DFT results

DFT-HSE06 gives MgMn₂As₂ (#164) a calculated least direct gap of 1.83 eV.
DFT-HSE06 gives Ca(ClO2)2 (C2/m) a calculated least direct gap of 4.27 eV.
DFT-r2SCAN gives Cs2MgSn (Cmcm) a calculated least direct gap of 0.54 eV.
DFT-HSE06 predicts that Ag₃Au₂In₅Se₁₀ (#1) has a calculated least direct gap of 1.46 eV.
r2SCAN+U predicts that MnCr2O7 (R-3) has a calculated least direct gap of 1.29 eV.
r2SCAN+U predicts that V2O3 (Ibca) has a calculated least direct gap of 1.00 eV. In experiments on V2O3 (monoclinic, antiferromagnetic insulator, C2/c), the band gap is 0.75 eV (single crystal, optical conductivity).
DFT-HSE06 gives Cs₂AgLuCl₆ (#225) a calculated least direct gap of 5.79 eV.
DFT-HSE06 gives rhombohedral LAO a calculated least direct gap of 5.52 eV and a density of 6.55 g/cm³. When it is measured, the band gap is 5.6 eV (single crystal, optical measurement) and the density is 6.532 g/cm³ (perovskite, from unit-cell volume).
DFT-HSE06 predicts that KTaWO₆ (#46) has a calculated least direct gap of 4.99 eV and a calculated band gap with spin-orbit coupling of 4.70 eV.
DFT-r2SCAN predicts that sodium tetrafluoroaurate (NaAuF₄) (#127) has a calculated least direct gap of 2.56 eV.
HSE06+D3 gives SnF2 (Fdd2) a calculated least direct gap of 5.14 eV and a density of 4.73 g/cm³. Measurements on SnF2 (C2/c) find a density of 4.85 g/cm³ (293 K).
DFT-r2SCAN predicts that Rb4OF2 (Cmmm) has a calculated least direct gap of 1.29 eV.
DFT-r2SCAN predicts that 27R-silicon carbide (#160) has a calculated least direct gap of 3.61 eV. Experimentally, SiC (cubic, F-43m) has a smallest direct gap of 6.0 eV (300 K).
DFT-HSE06 gives LiNbO3-type lead nickelate a calculated least direct gap of 1.34 eV and a density of 8.88 g/cm³.
HSEsol gives Cs₂Zn₃TeS₃ (#14) a calculated least direct gap of 3.53 eV, a calculated band gap with spin-orbit coupling of 3.40 eV, a density of 4.61 g/cm³ and an energy above competing phases of 30 meV/atom.
DFT-HSE06 predicts that Ba7Hf2O11 (I4/mmm) has a calculated least direct gap of 3.90 eV.
DFT-HSE06 gives CuAlGeSiAs₄ (#82) a calculated least direct gap of 1.20 eV.
r2SCAN+rVV10 gives Ca₄SbI₅ (#12) (NSP calculation) a calculated least direct gap of 1.81 eV.
DFT-r2SCAN gives EuMgF₄ (#63) a calculated least direct gap of 0.78 eV.
DFT-HSE06 gives HfOS (P4/nmm) a calculated least direct gap of 1.99 eV.
DFT-HSE06 predicts that TlSnCl3 (Cmc21) has a calculated least direct gap of 3.20 eV and a calculated band gap with spin-orbit coupling of 2.85 eV.
DFT-HSE06 gives SrCu₂GeSe₄ (#40) a calculated least direct gap of 1.19 eV.
DFT-HSE06 gives Na2Cd3O4 (Cm) a calculated least direct gap of 1.58 eV, a density of 5.18 g/cm³ and an energy above competing phases of 57 meV/atom.
DFT-r2SCAN predicts that UCuPO (#129) has a calculated least direct gap of 0.17 eV.
r2SCAN+rVV10 predicts that KNaGa2Se4 (I422) has a calculated least direct gap of 2.41 eV.
DFT-r2SCAN gives Ba₂CuF₆ (#64) a calculated least direct gap of 1.68 eV.
HSEsol predicts that Li₄BaSrTe₄ (#10) has a calculated least direct gap of 2.87 eV, a density of 4.34 g/cm³ and an energy above competing phases of 12 meV/atom.
DFT-r2SCAN predicts that Rb₂AgNbS₄ (#82) has a calculated least direct gap of 1.50 eV.
r2SCAN+rVV10 predicts that RbTlTe (#62) has a calculated least direct gap of 1.71 eV.
DFT-HSE06 predicts that K₂HfNiAs₂ (#115) has a calculated least direct gap of 0.49 eV.
DFT-HSE06 gives Ag2ZnI4 (I-4) a calculated least direct gap of 3.16 eV.
DFT-HSE06 gives YAuTe₂ (#156) a calculated least direct gap of 1.07 eV.